DFT results

compound & space group & functional & remark & result & observed \\
\hline
tungsten & Im$\bar{3}$m, no. 229 & GGA-PBE & - & v$_L$ 5.17 km s⁻¹; transverse sound velocity 2.82 km s⁻¹; T$_{Debye}$ 370 K & longitudinal speed of sound = 5220 m/s (298 K, annealed), transverse speed of sound = 2870 m/s (bcc), Debye temperature = 383 K (A2) \\
amorphous Si79Al11B10 oxide & - & r²SCAN+rVV10 & a learned potential made the glass; the cells have voids & v$_L$ 5.82 km s⁻¹; transverse sound velocity 3.37 km s⁻¹ & - \\
Cr2AlC MAX phase & P63/mmc & vdW-DF-cx & - & v$_L$ 8.26 km s⁻¹; transverse sound velocity 5.05 km s⁻¹; T$_{Debye}$ 749 K & longitudinal speed of sound = 8000 m/s (approximate, from two later studies), transverse speed of sound = 4770 m/s (211 MAX phase), Debye temperature = 644 K (polycrystal, from elastic constants, ultrasonic speeds of sound) \\
L12 Cu3Au & Pm-3m & r²SCAN+D4 & - & v$_L$ 4.39 km s⁻¹; transverse sound velocity 2.09 km s⁻¹; T$_{Debye}$ 295 K & Debye temperature = 285 K (calorimetric, ordered) \\